We ran PBEsol on B20 PtAl in P2₁3 and found that its lowest zone-center optical phonon frequency (negative if imaginary) is 98.63 cm^-1, its average linear thermal expansion coefficient at 300 K is 9.254 ×10⁻⁶ K⁻¹, its overall Grueneisen parameter (T = 300 K) is 2.154, its Cp (300 K) is 46.44 J/(mol K) and its entropy (298.15 K) is 61.92 J/(mol K).

We ran PBEsol on TaMo₃ in Cmmm and found that its lowest zone-center optical phonon frequency (negative if imaginary) is 97.16 cm^-1, its average linear thermal expansion coefficient at 300 K is 5.064 ×10⁻⁶ K⁻¹, its overall Grueneisen parameter (T = 300 K) is 1.610, its Cp (300 K) is 95.28 J/(mol K) and its entropy (298.15 K) is 119.80 J/(mol K).

When Cu2HgSnTe4 in I-42m (element: Cu) is calculated with r²SCAN, harmonic, the upper edge divided by lower edge of the lowest-frequency gap in the r2SCAN phonon spectrum (set to 1 without a gap) is 1, the E_ZPE (r2SCAN) is 20.1 meV per atom, the vibrational entropy S_vib at 298 K (r2SCAN) is 362.4 J/(mol K), the average vibrational frequency of Cu (r2SCAN) is 119 cm^-1, the mean force constant of Cu (r2SCAN) is 61 N/m and the r2SCAN rms vibrational amplitude of Cu per Cartesian direction at 0 K is 0.0536 Å.

We ran PBEsol, harmonic, at constant volume on TbPd2P2 in I4/mmm and found that its constant-volume heat capacity at 298 K (PBEsol, harmonic approximation) is 115.5 J/(mol K).

We ran PET-OMAD-S (machine-learned potential) on otavite (cadmium(II) carbonate) (CdCO3) and found that its average linear thermal expansion coefficient at 300 K is 10.24 ×10⁻⁶ K⁻¹, its overall Grueneisen parameter (T = 300 K) is 1.208, its Cp (300 K) is 82.25 J/(mol K) and its entropy (298.15 K) is 97.95 J/(mol K). In the lab, CdCO3 (R-3c) shows a linear thermal expansion coefficient of 18.98 10⁻⁶/K (calcite type, along c, 298 K), a heat capacity of 82.4 J/(mol K) (298 K) and a standard entropy of 25.2 cal/(mol K) (298 K).

We ran PBEsol with the coupling to phonons on YOs₂ in Fd3̄m and found that its Sommerfeld constant γ is 17.80 mJ/(mol K²). Experiment gives YOs2 (P63/mmc) a Sommerfeld coefficient of 11.1 mJ/(mol K²) (from the heat capacity, on a polycrystal).

When Li₂GeSiO₅ in Cm is calculated with a learned potential, harmonic, at constant volume, on a structure that the potential relaxed and DFT didn't, the harmonic phonon heat capacity at 298 K calculated with a machine-learned potential is 148.5 J/(mol K).

When MgAl2S4 in I-42m is calculated with PBEsol, quasi-harmonic to first order, at constant pressure, the constant-pressure heat capacity at 300 K calculated with PBEsol is 149.1 J/(mol K).

When Ho₂GaGe₂ in P4/mbm is calculated with a learned potential, quasi-harmonic to first order, at constant pressure, on a structure that the potential relaxed and DFT didn't, the C_p at 300 K (MLIP) is 123.5 J/(mol K).

We ran PBE on B2 CoGa in Pm3̄m and found that its average linear thermal expansion coefficient at 300 K is 13.37 ×10⁻⁶ K⁻¹, its overall Grueneisen parameter (T = 300 K) is 2.161, its Cp (300 K) is 48.72 J/(mol K) and its entropy (298.15 K) is 61.18 J/(mol K).

When 4H-carbon (C) is calculated with PBEsol, the lowest zone-center optical phonon frequency (negative if imaginary) is 388.2 cm^-1, the average linear thermal expansion coefficient at 300 K is 1.025 ×10⁻⁶ K⁻¹, the α_⊥c(300 K) is 0.985 ×10⁻⁶ K⁻¹, the α_c at 300 K is 1.105 ×10⁻⁶ K⁻¹, the overall Grueneisen parameter (T = 300 K) is 0.745 and the Cp (300 K) is 6.323 J/(mol K). In experiments on C (diamond, Fd-3m), the Grüneisen parameter is 1.1 (derived from expansion, compressibility and heat capacity) and the heat capacity is 6.03 J/(mol K) (293 K, CVD diamond). In experiments on C (graphite, P63/mmc), the linear thermal expansion coefficient is 1 10⁻⁶/K (in the basal plane, mean coefficient) and the linear thermal expansion coefficient is 27 10⁻⁶/K (along c, 273 to 1273 K). In experiments on C (phase not stated), the linear thermal expansion coefficient is 1 10⁻⁶/K.

We ran PBEsol, harmonic on K₂BeVF₆ in Fm3̄m (element: Be) and found that its harmonic ZPVE at the GGA-PBEsol level is 47.4 meV per atom, its PBEsol vibrational entropy S_vib at 298 K is 245 J/(mol K), its constant-volume heat capacity at 298 K (PBEsol, harmonic approximation) is 216 J/(mol K), its mean vibration frequency ⟨ω⟩ of beryllium atoms with the PBEsol functional is 362 cm^-1 and its Be RMS thermal displacement per Cartesian direction at 298 K from PBEsol is 0.125 Å.

When Ti7C in R3m is calculated with PBEsol, harmonic, at constant volume, the constant-volume heat capacity at 298 K (PBEsol, harmonic approximation) is 171.2 J/(mol K).

We ran PBEsol, quasi-harmonic to first order, at constant pressure, with the electrons' part, if any on GaGe₂Sb in R3m and found that its constant-pressure heat capacity at 300 K calculated with PBEsol is 94.8 J/(mol K).

We ran PBEsol, harmonic, at constant volume on TaN (tantalum mononitride) in I4₁md and found that its constant-volume heat capacity at 298 K (PBEsol, harmonic approximation) is 37.2 J/(mol K). Experimentally, TaN (phase not stated) has a heat capacity of 9.7 cal/(mol K) (293 K).

When AlB2-type TiB2 in P6/mmm is calculated with PET-OMAD-S (machine-learned potential), the entropy (298.15 K) is 27.897 J/(mol K). In the lab, TiB2 (P6/mmm) shows a standard entropy of 28.5 J/(mol K) (hexagonal, 298 K).

We ran PET-OMAD-S (machine-learned potential) on Mo in Im-3m (at 7.5 GPa) and found that its average linear thermal expansion coefficient at 300 K is 4.974 ×10⁻⁶ K⁻¹, its overall Grueneisen parameter (T = 300 K) is 1.674, its Cp (300 K) is 23.26 J/(mol K) and its entropy (298.15 K) is 27.93 J/(mol K). When Mo (Im-3m) at ambient pressure is measured, the linear thermal expansion coefficient is 5.1 10⁻⁶/K (approximate), the Grüneisen parameter is 1.647 (derived from tabulated expansion, bulk modulus, density and specific heat), the heat capacity is 24.06 J/(mol K) (298 K) and the standard entropy is 6.83 cal/(mol K) (298 K, low-temperature calorimetry).

When LiWSbO6 in P-421m is calculated with a learned potential, harmonic, at constant volume, on a structure that the potential relaxed and DFT didn't, the harmonic phonon heat capacity at 298 K calculated with a machine-learned potential is 160.2 J/(mol K).

When Al(OH)₃ (alumina trihydrate) in R3c is calculated with PBEsol, harmonic, the edge ratio ν_high/ν_low of the lowest-frequency vibrational band gap calculated with PBEsol (1 if no gap opens) is 1.11, the harmonic ZPVE at the GGA-PBEsol level is 179.2 meV per atom, the PBEsol vibrational entropy S_vib at 298 K is 68.6 J/(mol K) and the constant-volume heat capacity at 298 K (PBEsol, harmonic approximation) is 87.5 J/(mol K). When Al(OH)3 (gibbsite, P21/c) is measured, the heat capacity is 91.7 J/(mol K) (298.15 K). When Al(OH)3 (monoclinic, P21/c) is measured, the standard entropy is 70 J/(mol K) (298.15 K).

When zinc-blende ZnSe in F4̄3m is calculated with LDA, the average linear thermal expansion coefficient at 300 K is 6.305 ×10⁻⁶ K⁻¹, the overall Grueneisen parameter (T = 300 K) is 0.758, the Cp (300 K) is 47.28 J/(mol K) and the entropy (298.15 K) is 70.80 J/(mol K). Experiment gives it a linear thermal expansion coefficient of 7.2 10⁻⁶/K (sphalerite), a Grüneisen parameter of 0 (zincblende, low-temperature limit, from thermal expansion), a heat capacity of 50.6 J/(mol K) (300 K) and a standard entropy of 16.8 cal/(mol K) (298 K).

When Ir₅Zn₂GeB₂ in P4/mbm is calculated with PBEsol, quasi-harmonic to first order, at constant pressure, with the electrons' part, if any, the constant-pressure heat capacity at 300 K calculated with PBEsol is 227 J/(mol K).

When C54 titanium disilicide (TiSi2) (pressure: 4 GPa) is calculated with PET-OMAD-S (machine-learned potential), the lowest zone-center optical phonon frequency (negative if imaginary) is 165.3 cm^-1, the average linear thermal expansion coefficient at 300 K is 9.535 ×10⁻⁶ K⁻¹, the overall Grueneisen parameter (T = 300 K) is 1.666, the Cp (300 K) is 64.74 J/(mol K) and the entropy (298.15 K) is 60.66 J/(mol K). As measured, TiSi2 (Fddd) at ambient pressure has a linear thermal expansion coefficient of 10 10⁻⁶/K and a heat capacity of 65.49 J/(mol K) (298 K). As measured, TiSi2 (orthorhombic, Fddd) at ambient pressure has a standard entropy of 61.1 J/(mol K) (298 K).

We ran PBEsol on ScNi2Ga in Fm-3m and found that its lowest zone-center optical phonon frequency (negative if imaginary) is 131.2 cm^-1, its average linear thermal expansion coefficient at 300 K is 13.97 ×10⁻⁶ K⁻¹, its overall Grueneisen parameter (T = 300 K) is 2.079, its Cp (300 K) is 97.88 J/(mol K) and its entropy (298.15 K) is 131.00 J/(mol K).

When antiperovskite Ti₃InC in Pm3̄m is calculated with PET-OMAD-S (machine-learned potential), the lowest zone-center optical phonon frequency (negative if imaginary) is 163.4 cm^-1, the average linear thermal expansion coefficient at 300 K is 7.508 ×10⁻⁶ K⁻¹, the overall Grueneisen parameter (T = 300 K) is 1.405, the Cp (300 K) is 105.90 J/(mol K) and the entropy (298.15 K) is 121.55 J/(mol K).